Calculated properties

SrCuCl4 (I4/mcm) by SevenNet-0 (machine-learned potential) (remark: without LO-TO splitting) → top optical phonon 257 cm⁻¹
ZnIrBr6 (R-3) by SevenNet-l3i5 (machine-learned potential) (remark: without LO-TO splitting) → top optical phonon 216 cm⁻¹
Ag2HgSiS4 (Pmn2_1) by r2SCAN meta-GGA (remark: without LO-TO splitting) → top optical phonon 514 cm⁻¹
LaZn4In (Cmmm) by PET-OMAD-S (machine-learned potential) (remark: without LO-TO splitting) → top optical phonon 224 cm⁻¹
TiPo3O8 (Ia-3) by HSE06 hybrid DFT (remark: without LO-TO splitting) → top optical phonon 795 cm⁻¹
SrGa2B2N (I4/mmm) by SevenNet-0 (machine-learned potential) (remark: without LO-TO splitting) → top optical phonon 919 cm⁻¹
antifluorite dimagnesium carbide, +1.5% biaxial strain in the (001) plane by vdW-DF3-opt1 (remark: without LO-TO splitting) → top optical phonon 384 cm⁻¹
Ti2NiAu (P4mm) by HSEsol (remark: without LO-TO splitting) → top optical phonon 323 cm⁻¹
Ba3B2Ti3O12 (P-62m) by r2SCAN meta-GGA (remark: without LO-TO splitting) → top optical phonon 1327 cm⁻¹
TaWRu4Rh2 (C2/m) by PET-MAD-S 1.6 (machine-learned potential) (remark: without LO-TO splitting) → top optical phonon 266 cm⁻¹
Al2(HPO3)3 (P63/m) by r2SCAN meta-GGA (remark: without LO-TO splitting) → top optical phonon 2544 cm⁻¹
BaSr3Ge2 (Pmc21) by r2SCAN meta-GGA (remark: without LO-TO splitting) → top optical phonon 149 cm⁻¹
SrThCl6 (R-3) by PET-OMat-S+D3(BJ) (machine-learned potential) (remark: without LO-TO splitting) → top optical phonon 301 cm⁻¹
monoclinic hafnia (P2_1/c) by PBE0 (remark: without LO-TO splitting) → top optical phonon 775 cm⁻¹ [measured: highest zone-centre phonon 773 cm⁻¹ (Raman scattering)]
AgCu5 (P-62m) by GGA-PBEsol (remark: without LO-TO splitting) → top optical phonon 241 cm⁻¹
CuAu-ordered copper aluminum diselenide (P-4m2), +1.6% uniaxial strain along [110] by r2SCAN+D3(BJ) (remark: without LO-TO splitting) → top optical phonon 378 cm⁻¹